Calculated properties

formula	method	volume [Å³/atom]	observed
cubic CaGeO<sub>3</sub> perovskite	r²SCAN50	10.0	CaGeO3 (Pnma): volume 10.32 Å³/atom (diffraction)